{"compound": "ScCu2Si2", "space_group": "I4/mmm", "method": "PET-OMAD-S (machine-learned potential)", "energy of formation [eV/atom]": -0.57}
{"compound": "tetragonal Hg₂MgTe₃", "space_group": "I4̄m2", "method": "PBEsol", "energy of formation [eV/atom]": -0.36}
{"compound": "tetragonal V₂MgH₇", "space_group": "I4/mmm", "method": "r2SCAN", "energy of formation [eV/atom]": -0.19}
{"compound": "rock-salt LaSb", "method": "r2SCAN+rVV10", "energy of formation [eV/atom]": -1.52, "measured": "formation enthalpy = -261.1 kJ/mol (300 K, direct-reaction isoperibol calorimetry)"}
{"compound": "rhombohedral Be₄KAs₃", "space_group": "R3̄m", "system": "without spin polarization", "method": "r2SCAN", "energy of formation [eV/atom]": -0.31}
{"compound": "Mg3ZrHg5", "space_group": "I4mm", "method": "r2SCAN+rVV10", "energy of formation [eV/atom]": -0.21}
{"compound": "tetragonal KMgO₈", "space_group": "I4̄c2", "method": "r2SCAN", "energy of formation [eV/atom]": -0.66}
{"compound": "Rb2C2O4", "space_group": "Pbam", "method": "HSE06", "energy of formation [eV/atom]": -1.58}
{"compound": "rhombohedral SnAlCaN₃", "space_group": "R3m", "method": "r2SCAN", "energy of formation [eV/atom]": -0.85}
{"compound": "rhombohedral Bi₃Pt₂Na", "space_group": "R3m", "method": "r2SCAN", "energy of formation [eV/atom]": -0.28}
{"compound": "GdAuAl", "space_group": "Pnma", "method": "r2SCAN", "energy of formation [eV/atom]": -0.82}
{"compound": "orthorhombic Hf₃GeO₈", "space_group": "Immm", "method": "r2SCAN", "remark": "doubtful: it includes the strain energy of another functional's geometry", "energy of formation [eV/atom]": -3.33}
{"compound": "tetragonal RhNb", "space_group": "P4/mmm", "method": "optB88-vdW", "energy of formation [eV/atom]": -0.44}
{"compound": "trigonal OsFe₂O₆", "space_group": "P3̄1m", "method": "r2SCAN", "energy of formation [eV/atom]": -1.39}
{"compound": "hexagonal Rh₆ScP₄", "space_group": "P6̄", "method": "r2SCAN", "energy of formation [eV/atom]": -0.95}
{"compound": "dolomite-type BaTiB₂O₆", "method": "r2SCAN", "energy of formation [eV/atom]": -3.05}
{"compound": "tetragonal TaScMg₂N₄", "space_group": "I4̄m2", "method": "r2SCAN", "energy of formation [eV/atom]": -1.51}
{"compound": "tetragonal LuOF", "space_group": "P4/nmm", "method": "rev-vdW-DF2", "energy of formation [eV/atom]": -3.93}
{"compound": "monoclinic BaSO₃", "space_group": "P2₁/m", "method": "r2SCAN", "energy of formation [eV/atom]": -2.37, "measured": "formation enthalpy = -282.6 kcal/mol, or -2.451 eV/atom (298 K)"}
{"compound": "tetragonal Co₂LaB₂", "space_group": "I4/mmm", "method": "PBEsol", "energy of formation [eV/atom]": -0.52}
{"compound": "tetragonal BaB₂C₂", "space_group": "I4/mcm", "method": "r2SCAN", "energy of formation [eV/atom]": -0.30}
{"compound": "trigonal TaHfCAs", "space_group": "P3̄m1", "method": "r2SCAN", "energy of formation [eV/atom]": -0.92}
{"compound": "hexagonal Zr₃TeSe₃", "space_group": "P6₃/m", "method": "r2SCAN", "energy of formation [eV/atom]": -1.37}
{"compound": "A15 Ta₃Sb", "method": "r2SCAN+rVV10", "energy of formation [eV/atom]": -0.19}